HSE06 hybrid DFT run on InB3N2P2 (Pmm2), +1.5% biaxial strain in the (010) plane finished: onset of strong absorption (10 per μm) = 1.059 eV, reflectance at 589 nm = 32.45 %, refractive index at 589 nm = 3.112, extinction coefficient at 589 nm = 1.232, refractive index at 193 nm = 2.126, extinction coefficient at 193 nm = 0.718
r2SCAN meta-GGA run on La2IrSi2 (C2/m) finished: unscreened plasma energy of free electrons = 2.49 eV, least unscreened plasma energy over polarisations = 1.91 eV, lowest plasmon = 14.10 eV, sunlight absorbed by an opaque piece = 50 %, daylight through a 10 nm film = 32 %, width of hyperbolic range = 0.00 eV
r2SCAN+rVV10 run on fcc Al(100) on a tetragonal K2PtCl4(111) substrate finished: shortest distance across = 2.29 Å, interface dipole = 0.348 eV
r2SCAN meta-GGA run on Zn2TiO4 (C2/m) finished: volume = 11.2 Å³ per atom [experiment: Zn2TiO4 (P4322): volume = 10.81 Å³/atom (diffraction)]
r2SCAN meta-GGA run on MgHfIr2 (Fm-3m), (110) surface finished: work function = 4.44 eV
HSE06 hybrid DFT run on ScZrNS (R3m) finished: theoretical band gap = 0.00 eV
r2SCAN meta-GGA run on LaRu2Ga2 (I4/mmm) finished: states at the Fermi level per eV per atom of its element (La 5d) = 0.61, states at the Fermi level per eV per atom of its element (La 4f) = 0.077, states at the Fermi level per eV per atom of its element (Ru 4d) = 1.29, states at the Fermi level per eV per atom of its element (Ga 4s) = 0.042, states at the Fermi level per eV per atom of its element (Ga 4p) = 0.58
DD-r2SCANH with spin-orbit coupling run on Ag2ZnIn2S5 (I-42d) finished: theoretical band gap = 2.02 eV